DFT results

Co₉NiH₂ [R3̄m, no. 166], double counting: fixed, kelvin: 600
functional: PBEsol+DMFT at 600 K with a fixed double counting
relative DMFT spectral weight of the magnetic ions at the poorer gap edge (taken as 0 for no gap or a gap set by a wide band): 0.0 %

Cu [Fm-3m], -2.4% biaxial strain in the (001) plane
functional: vdW-DF-cx
V/N: 11.2 Å³ per atom
measured: unstrained Cu (Fm-3m): volume 11.81 Å³/atom (diffraction)

rosiaite-type strontium metaantimonate
functional: PBEsol
lowest optical phonon frequency at Γ (imaginary shown as negative): 125.1 cm^-1
average lattice thermal conductivity at 300 K: 8.802 W/m-K
basal-plane (⊥ c) lattice thermal conductivity at T = 300 K: 11.08 W/m-K
κL,c(300 K): 4.254 W/m-K
κl,avg (300 K, no isotope scattering): 8.850 W/m-K

Cs₂NaNbSn₅ [Cmcm, no. 63]
functional: PBE
magnetic moment: 0.00 Bohr magnetons per atom

β-KBiP₂Se₆
functional: r2SCAN+rVV10
theoretical density: 4.82 g/cm3
E_compound − E_competing phases: -28 meV atom⁻¹
atomisation energy per atom: 3.17 eV/atom

K2PdBr4 [P4/mmm], +1% uniaxial strain along [001]
functional: r²SCAN
remark: doubtful
directionally averaged hole effective mass (harmonic mean): 3.633 m_0

Li₅V₃O₈ [R3̄m, no. 166], double counting: following, kelvin: 600
functional: PBEsol+DMFT at 600 K
relative DMFT spectral weight of the magnetic ions at the poorer gap edge (taken as 0 for no gap or a gap set by a wide band): 0.0 %

ScAuSb [P6₃/mmc, no. 194]
functional: r²SCAN
shear modulus of elasticity: 28 GPa
Young modulus: 76 GPa

manganese(III) chloride (MnCl₃) [P3₁, no. 144]
functional: r2SCAN+rVV10
hole effective mass in the heaviest direction: 2.47 m_0
splitting between the top two valence bands at the VBM: 0.50 eV
minimum energy separation to the next conduction band for states near the CBM: 0.08 eV
closest approach in energy of the top valence band to the next lower band around the VBM: 0.31 eV

K₂MgFeF₆ [Immm, no. 71]
functional: r2SCAN+U
heat of formation: -3.19 eV/atom

HfMnAs [Pnma]
functional: r²SCAN
magnetic moment: 0.00 Bohr magnetons per atom

LiCaSb [Pnma, no. 62]
functional: r2SCANh
heat of formation: -1.15 eV/atom